Cu3Au-type Pt<sub>3</sub>In was studied in r²SCAN, where its average volume per atom equals 16.2 A^3/atom. In the lab, it shows a volume of 15.86 Å³/atom (diffraction).
GaBAl<sub>4</sub>N<sub>6</sub> (Cm) was studied in PET-OMAD-S (machine-learned potential), where its average volume per atom equals 9.8 A^3/atom.